{"formula": "Lu₅Ga₃ intermetallic", "sg": "P6₃/mcm, No. 193", "xc": "r²SCAN", "energy above hull [meV/atom]": 22, "cohesive energy [eV/atom]": 4.32, "states at Fermi level [per eV per atom]": 1.10, "unenhanced Sommerfeld coefficient [mJ/(mol K²)]": 20.72, "density [g/cm³]": 9.44}
{"formula": "silver cadmium plutonium oxide (Ag₂CdPuO₆)", "sg": "R3̄, No. 148", "xc": "r²SCAN", "energy above hull [meV/atom]": 102, "cohesive energy [eV/atom]": 4.01, "states at Fermi level [per eV per atom]": 0.41, "unenhanced Sommerfeld coefficient [mJ/(mol K²)]": 9.6, "density [g/cm³]": 8.22, "formation energy with spin-orbit coupling [eV/atom]": -1.369}
{"formula": "compound AuGa", "xc": "r²SCAN", "volume change on forming from the elements [%]": -3.50, "heat of formation [kJ/mol]": -42.14, "energy above competing phases [kJ/mol]": -7.26}
{"formula": "Mg₃Pd₂Ag₃ intermetallic", "sg": "P6̄2m, No. 189", "xc": "r²SCAN", "energy above hull [meV/atom]": 69, "cohesive energy [eV/atom]": 3.10, "states at Fermi level [per eV per atom]": 0.32, "unenhanced Sommerfeld coefficient [mJ/(mol K²)]": 6.00, "density [g/cm³]": 7.37}
{"formula": "Ti2NbPt", "sg": "Ama2", "xc": "r²SCAN", "energy above hull [meV/atom]": 0.0, "cohesive energy [eV/atom]": 6.02, "states at Fermi level [per eV per atom]": 0.59, "unenhanced Sommerfeld coefficient [mJ/(mol K²)]": 5.56, "density [g/cm³]": 9.75, "formation energy with spin-orbit coupling [eV/atom]": -0.660}
{"formula": "gallium nitride (Ga₂N)", "sg": "C222₁, No. 20", "xc": "PET-MAD, harmonic, on a structure that the potential relaxed and DFT didn't", "ratio of the lowest phonon gap's upper edge to its lower (1 if there is no gap) by a learned potential": 1.57, "zero-point energy by a learned potential [meV per atom]": 60.0, "vibrational entropy at 298 K by a learned potential [J/(mol K)]": 71.4}
{"formula": "Cu₃GeTe₄", "sg": "I4̄2m, No. 121", "xc": "r2SCAN+rVV10", "energy above hull [meV/atom]": 0.0, "cohesive energy [eV/atom]": 3.43, "states at Fermi level [per eV per atom]": 0.41, "unenhanced Sommerfeld coefficient [mJ/(mol K²)]": 7.76, "density [g/cm³]": 6.23, "formation energy with spin-orbit coupling [eV/atom]": -0.111}
{"formula": "NbAu₂ intermetallic", "sg": "P6/mmm, No. 191", "case": "+3% biaxial strain in the (0001) plane", "xc": "PBEsol+DMFT", "electronic heat capacity coefficient γ [mJ/(mol K²)]": 2.247}
{"formula": "Ca₈Mg₂Ag intermetallic", "sg": "C2/m, No. 12", "xc": "r²SCAN", "energy above hull [meV/atom]": 50, "cohesive energy [eV/atom]": 2.14, "states at Fermi level [per eV per atom]": 1.12, "unenhanced Sommerfeld coefficient [mJ/(mol K²)]": 28.9, "density [g/cm³]": 2.03}
{"formula": "La3CoIn3Ge2", "sg": "P-62m", "xc": "r²SCAN", "energy above hull [meV/atom]": 27, "cohesive energy [eV/atom]": 4.18, "states at Fermi level [per eV per atom]": 0.32, "unenhanced Sommerfeld coefficient [mJ/(mol K²)]": 6.75, "density [g/cm³]": 7.30}
{"formula": "yttrium gold germanide (Y₃Au₂Ge₄)", "sg": "C2/m, No. 12", "xc": "r²SCAN", "energy above hull [meV/atom]": 23, "cohesive energy [eV/atom]": 4.68, "states at Fermi level [per eV per atom]": 0.40, "unenhanced Sommerfeld coefficient [mJ/(mol K²)]": 8.55, "density [g/cm³]": 8.23, "formation energy with spin-orbit coupling [eV/atom]": -0.837}
{"formula": "IrBa₄SI₂", "sg": "P2/m, No. 10", "xc": "r2SCAN+rVV10", "energy above hull [meV/atom]": 0.0, "cohesive energy [eV/atom]": 4.33, "states at Fermi level [per eV per atom]": 0.45, "unenhanced Sommerfeld coefficient [mJ/(mol K²)]": 8.56, "density [g/cm³]": 5.67, "formation energy with spin-orbit coupling [eV/atom]": -1.498}
{"formula": "magnesium antimonide (Mg₂Sb)", "sg": "P4/nmm, No. 129", "xc": "r²SCAN", "energy above hull [meV/atom]": 143, "cohesive energy [eV/atom]": 2.28, "states at Fermi level [per eV per atom]": 0.37, "unenhanced Sommerfeld coefficient [mJ/(mol K²)]": 2.64, "density [g/cm³]": 3.94, "formation energy with spin-orbit coupling [eV/atom]": -0.287}
{"formula": "Y₆C₂O₃N", "sg": "C2/m, No. 12", "xc": "r²SCAN", "energy above hull [meV/atom]": 0.0, "cohesive energy [eV/atom]": 6.64, "states at Fermi level [per eV per atom]": 0.14, "unenhanced Sommerfeld coefficient [mJ/(mol K²)]": 4.0, "density [g/cm³]": 5.75}
{"formula": "Sc3Zn", "sg": "Imma", "xc": "r²SCAN", "energy above hull [meV/atom]": 65, "cohesive energy [eV/atom]": 3.54, "states at Fermi level [per eV per atom]": 0.77, "unenhanced Sommerfeld coefficient [mJ/(mol K²)]": 7.24, "density [g/cm³]": 3.88}
{"formula": "P₁₁Se₆₂S₂₇ glass", "xc": "r2SCAN+rVV10", "remark": "a learned potential made the glass", "vibrational entropy at 300 K [k_B per atom]": 4.70, "zero-point energy [meV/atom]": 33.3}
{"formula": "CuAgHgSiTe4", "sg": "I-4", "xc": "PET-OMAD-S (machine-learned potential)", "mean linear thermal expansion coefficient at 300 K [10⁻⁶/K]": 6.139, "mean Grüneisen parameter at 300 K": 0.671, "heat capacity at constant pressure at 300 K [J/(mol K)]": 191.76, "entropy at 298.15 K [J/(mol K)]": 358.24}
{"formula": "51La₂O₃–49Ta₂O₅ glass (mol%)", "xc": "r2SCAN+rVV10", "remark": "a learned potential made the glass", "vibrational entropy at 300 K [k_B per atom]": 2.77, "zero-point energy [meV/atom]": 62.5}
{"formula": "BaNi3Si2", "sg": "C2/m", "xc": "r²SCAN", "energy above hull [meV/atom]": 96, "cohesive energy [eV/atom]": 4.66, "states at Fermi level [per eV per atom]": 0.62, "unenhanced Sommerfeld coefficient [mJ/(mol K²)]": 8.76, "density [g/cm³]": 5.88}
{"formula": "barium gallium oxide (Ba₂GaO₃)", "sg": "Pc, No. 7", "xc": "PET-MAD, harmonic, on a structure that the potential relaxed and DFT didn't", "ratio of the lowest phonon gap's upper edge to its lower (1 if there is no gap) by a learned potential": 1.3, "zero-point energy by a learned potential [meV per atom]": 43.2, "vibrational entropy at 298 K by a learned potential [J/(mol K)]": 191.4}
{"formula": "hafnium tantalum carbide (HfTaC₂)", "sg": "P4/mmm, No. 123", "xc": "GGA-PBEsol", "lowest optical phonon at the zone centre (negative if imaginary) [cm⁻¹]": 162.2, "mean linear thermal expansion coefficient at 300 K [10⁻⁶/K]": 5.380, "thermal expansion coefficient across the c axis at 300 K [10⁻⁶/K]": 5.467, "thermal expansion coefficient along the c axis at 300 K [10⁻⁶/K]": 5.206, "mean Grüneisen parameter at 300 K": 1.805, "heat capacity at constant pressure at 300 K [J/(mol K)]": 75.20, "measured": "HfTaC2 (alloy, Fm-3m): linear thermal expansion coefficient 7.41 10⁻⁶/K (95.7% dense, 298 to 2273 K)"}
{"formula": "Ti₆PtZn intermetallic", "sg": "Pm3̄, No. 200", "xc": "PBEsol+DMFT at 600 K with a fixed double counting", "magnetic ions' share of the states at the poorer edge of the gap by DMFT, taken as 0 if there is no gap or a wide band sets it [%]": 0.00, "electronic heat capacity coefficient by DMFT [mJ/(mol K²)]": 33.20}
{"formula": "Co₅Pt intermetallic", "sg": "Cm, No. 8", "xc": "r²SCAN", "energy above hull [meV/atom]": 66, "cohesive energy [eV/atom]": 4.90, "states at Fermi level [per eV per atom]": 0.77, "unenhanced Sommerfeld coefficient [mJ/(mol K²)]": 10.92, "density [g/cm³]": 11.68, "formation energy with spin-orbit coupling [eV/atom]": -0.011}
{"formula": "Sc2Mg3Pt4", "sg": "C2/m", "xc": "r²SCAN", "energy above hull [meV/atom]": 54, "cohesive energy [eV/atom]": 4.98, "states at Fermi level [per eV per atom]": 0.30, "unenhanced Sommerfeld coefficient [mJ/(mol K²)]": 6.39, "density [g/cm³]": 10.28, "formation energy with spin-orbit coupling [eV/atom]": -0.967}
{"formula": "ordered LaAs₀.₈P₀.₂", "sg": "Immm, No. 71", "xc": "r2SCAN+rVV10", "energy above hull [meV/atom]": 2, "cohesive energy [eV/atom]": 5.52, "states at Fermi level [per eV per atom]": 0.02, "unenhanced Sommerfeld coefficient [mJ/(mol K²)]": 0.10, "density [g/cm³]": 5.85}
{"formula": "chromium manganese ruthenium antimonide (CrMnRuSb)", "sg": "F4̄3m, No. 216", "xc": "r²SCAN", "energy above hull [meV/atom]": 84, "cohesive energy [eV/atom]": 3.99, "states at Fermi level [per eV per atom]": 0.68, "unenhanced Sommerfeld coefficient [mJ/(mol K²)]": 6.44, "density [g/cm³]": 8.94, "formation energy with spin-orbit coupling [eV/atom]": -0.097}
{"formula": "CuSn with 5 of 10 Cu atoms replaced by Ag and 1 of 10 Sn atoms by Zn", "xc": "r²SCAN", "volume change on forming from the elements [%]": 0.226, "heat of formation [eV/atom]": 0.00705, "energy above competing phases [eV/atom]": 0.045}
{"formula": "Ca3Mg4Zn4", "sg": "Immm", "xc": "r²SCAN", "energy above hull [meV/atom]": 44, "cohesive energy [eV/atom]": 1.90, "states at Fermi level [per eV per atom]": 0.61, "unenhanced Sommerfeld coefficient [mJ/(mol K²)]": 15.7, "density [g/cm³]": 3.06}
{"formula": "Y6RuRh5", "sg": "Cmmm", "xc": "r²SCAN", "energy above hull [meV/atom]": 0.0, "cohesive energy [eV/atom]": 5.65, "states at Fermi level [per eV per atom]": 0.39, "unenhanced Sommerfeld coefficient [mJ/(mol K²)]": 11.0, "density [g/cm³]": 8.01}
{"formula": "molybdenum nickel silicide (Mo₁₂NiSi₃)", "sg": "Pmmm, No. 47", "xc": "r²SCAN", "energy above hull [meV/atom]": 18, "cohesive energy [eV/atom]": 5.63, "states at Fermi level [per eV per atom]": 0.45, "unenhanced Sommerfeld coefficient [mJ/(mol K²)]": 17.0, "density [g/cm³]": 9.26}
{"formula": "Mo₂Si₃C₅", "sg": "R3m, No. 160", "case": "-1.5% uniaxial strain along [0001]", "xc": "PBEsol+DMFT", "electronic heat capacity coefficient γ [mJ/(mol K²)]": 7.12}
{"formula": "SrBi2Nb2O9", "sg": "Cmc21", "xc": "r²SCAN", "isochoric heat capacity (50 K) [J/(mol K)]": 60, "isochoric heat capacity (100 K) [J/(mol K)]": 136, "isochoric heat capacity (200 K) [J/(mol K)]": 232, "isochoric heat capacity (298 K) [J/(mol K)]": 280, "isochoric heat capacity (600 K) [J/(mol K)]": 328, "isochoric heat capacity (1000 K) [J/(mol K)]": 342, "measured": "heat capacity 286.4 J/(mol K) (298.15 K)"}